DFT results

We ran AFQMC on the volume (with the RPA's size correction) on monoclinic CaAl2O4 [P21/m] and found that its volume from auxiliary-field quantum Monte Carlo is 10.85 Å³ per atom, its ΔV/V (AFQMC − DFT) is 0.7 % and its auxiliary-field QMC bulk modulus B is 159.5 GPa. Experiment gives CaAl2O4 (P21/c) a volume of 12.76 Å³/atom (diffraction).